## ZrPtIn₂ in Cmcm, orthorhombic
DFT (r2SCAN) results
ΔEf: -0.6 eV/atom

## 4H-SiC, vacancy–phosphorus complex (V_Si–P_C)
DFT (r2SCAN) results
remark: P_C–v_Si can rearrange into a lower defect; v_Si can rearrange into a lower defect
Eb (> 0 is attractive) for P_C⁺¹ + V_Si⁻³ -> (P_C–V_Si)⁻²: 3.53 eV

## Rb2Zn3RuF12 in R-3m
r²SCAN + SOC results
anisotropy constant K: -3.63 MJ/m³
magnetocrystalline anisotropy (MCA): -6.4 meV per magnetic atom
spin contribution to the magnetization: 0.08 T

## LaNiIn in P-62m, hexagonal, (10-10) surface plane, 12.8 Å film
DFT (r2SCAN) results
surface energy per unit area: 1.1 J m-2

## Zr3B4 in Immm
DFT (r2SCAN) results
min. optical phonon freq. at Γ (imag. as negative): 193.0 cm-1

## Ba₃Ru₂P₄ in C2/m, monoclinic
DFT (r2SCAN) results
ΔEf: -0.9 eV/atom

## CrOCl in Pmmn
MS2, Reuss's bound, as under hydrostatic pressure results
B0: 8 GPa
measured: bulk modulus = 29 GPa (orthorhombic FeOCl-type layered ambient phase, single crystal, single-crystal x-ray diffraction in diamond anvil cell)

## Pu₇O₁₂ in R-3, rhombohedral
r²SCAN+U results
D(EF): 0.83 per eV per atom

## Re₂FeGe in I-4m2, tetragonal, (112) surface plane
DFT (r2SCAN) results
remark: on (112), N next to Re, H to Fe and Re
r2SCAN NH₃* dissociation barrier: 1.14 eV
Ea(NH₃(g) dissociative adsorption, r2SCAN): 0.16 eV
r2SCAN transition-state energy for NH₃ dissociation: 0.16 eV

## NaCaPuCl₆ in P-31c, trigonal
r²SCAN+rVV10 results
E above hull: 42 meV atom⁻¹
cohesive energy per atom: 4.15 eV/atom
D_calc: 3.44 g cm⁻³
SOC-corrected formation energy: -2.477 eV/atom

## C₁₆H₂₂Ce₂O₁₄P₄ in P-1, triclinic
r²SCAN+rVV10 results
E_VBM − E_VBM(opposite spin): 2.38 eV
spin splitting between the conduction band edges: 0.40 eV

## YZrPt in Pnma, orthorhombic
DFT (r2SCAN) results
real permittivity ε′ at 633 nm: 2.2
imaginary part of the dielectric constant at a wavelength of 633 nm: 18

## Pb2ReF8 in P-1
r²SCAN+rVV10 results
electric field gradient Vzz at Pb: -20.5 ×10²¹ V/m²
Pb-site field-gradient asymmetry parameter: 0.72
electric field gradient Vzz at Re: -7.11 ×10²¹ V/m²
Re-site field-gradient asymmetry parameter: 0.19
abs(CQ) for Re: 334 MHz
highest nuclear quadrupole resonance frequency of rhenium: 99.4 MHz

## Zr₃Pd₂ in P4/mbm, tetragonal
DFT (r2SCAN) results
electric field gradient Vzz at Pd: 12.5 ×10²¹ V/m²
Pd-site field-gradient asymmetry parameter: 0.01
abs(CQ) for Pd: 200 MHz
highest nuclear quadrupole resonance frequency of palladium: 59.9 MHz

## TiV₂O₇ in Pa-3, cubic
r²SCAN+U results
net magnetization: 0.0 Bohr magnetons per atom

## Ni₂CuIn₂ in P3m1, trigonal
DFT (r2SCAN) results
cell length a: 4.240 angstrom
unit cell dimension c: 5.080 angstrom
D_calc: 8.621 g cm⁻³
mean NN distance: 2.487 angstrom
shortest interatomic distance: 2.470 angstrom

## LaBe₃P₃ in Pnma, orthorhombic
DFT (r2SCAN) results
R at λ = 450 nm: 42 %
R at λ = 550 nm: 38 %
R at λ = 633 nm: 36 %
R at λ = 650 nm: 35 %

## SrNiF₅ in P2₁/c, monoclinic
r²SCAN+U results
C44: 28.5 GPa
C55: 35.0 GPa
C66: 39.4 GPa
C15: 2.6 GPa
C25: 2.0 GPa
C35: -12.4 GPa

## non-crystalline Ge₃₅Sb₂₄Te₂₉S₁₂
r²SCAN with HSE06's shift results
remark: a learned potential made the glass
refractive index (1550 nm): 4.665

## Hg₂TcF₅ in C2/m, monoclinic
r²SCAN+rVV10 results
magnetization: 0.27 T
spin polarisation at the Fermi level: 37 %

## ThCoSn in P-62m, hexagonal, (11-21) surface plane, outermost layer CoSn, subsurface Th
DFT (r2SCAN) results
workfunction: 4.0 eV

## RhPt₃Sb₄ in P2/m, monoclinic
DFT (r2SCAN) results
remark: metallic, and in good metals electrons carry most of the heat
bulk-to-shear modulus ratio: 3.61
longitudinal wave speed cL: 4.02 km s⁻¹
sound velocity vT (shear mode): 1.81 km s⁻¹
mean sound velocity vm: 2.04 km s⁻¹
characteristic Debye temperature Θ: 222 K
minimum lattice thermal conductivity: 0.57 W/m·K

## Ta₆RhAu in Pm-3, cubic
Ziman's formula (on r²SCAN's electron-phonon coupling, with PBEsol's spin-orbit correction) results
temperature coefficient of the phonon-limited resistivity at 300 K (r2SCAN, with any spin-orbit correction): 0.354 % per K

## LaFeN₃ in P-1, triclinic
DFT (r2SCAN) results
modulus of elasticity in shear: 47.9 GPa
elastic modulus: 126 GPa
Poisson's ratio: 0.31
D_calc: 5.94 g cm⁻³
bulk modulus −V(∂P/∂V): 99.0 GPa
universal anisotropy factor AU: 2.2

## NbIn in R-3m, rhombohedral
vdW-DF-cx results
DOS near EF (about ±0.4 eV): 0.742 states/eV per atom

## AgPtCuAl in Pmmm, orthorhombic
OFR2 results
remark: doubtful: the cell and its end members may not have kept one structure
enthalpy of mixing ΔH_mix from the P4/mmm end members Pt₂CuAl and Ag₂CuAl: 7.567 meV atom⁻¹

## Ru₂ZnAl₃ in P4/mmm, tetragonal, (101) surface plane, 11.7 Å film
TM results
workfunction: 4.0 eV

## Sc₂CuGa₃ in Fmmm, orthorhombic
DFT (r2SCAN) results
perceptual lightness L*: 74
a* (CIELAB colour): 3
color parameter b*: 3
CIELAB chroma C*: 4

## AlN in P42/mnm, temperature: 300
DFT (r2SCAN) results
phonon thermal conductivity along the c axis at 300 K from r2SCAN Boltzmann transport calculations: 320.48 W/m·K
measured: AlN (2H, P63mc): thermal conductivity = 2.85 W/(cm K)

## Bi₂NiMnO₆ in C2/c, monoclinic, (111) surface plane, outermost layer O (out of Bi₂O₂), subsurface Bi₂O (out of Bi₂O₂) and O, from the bulk band edges
r²SCAN+U results
surface ionization potential: 5.2 eV

## SrMg₁₀Pd₂ in Fmmm, orthorhombic
DFT (r2SCAN) results
ħω_p: 4.64 eV
Fermi-surface rms average of vF: 6.49 ×10⁵ m/s
figure of merit ρ0λ: 16.2 ×10⁻¹⁶ Ω m²
min. plasma freq.: 4.39 eV
largest intraband plasma frequency: 4.91 eV
product of resistivity and electron mean free path along the most favourable axis: 14.6 ×10⁻¹⁶ Ω m²

## La8C3NCl4 in R-3m
DFT (r2SCAN) results
ρλ along the worst axis: 104 ×10⁻¹⁶ Ω m²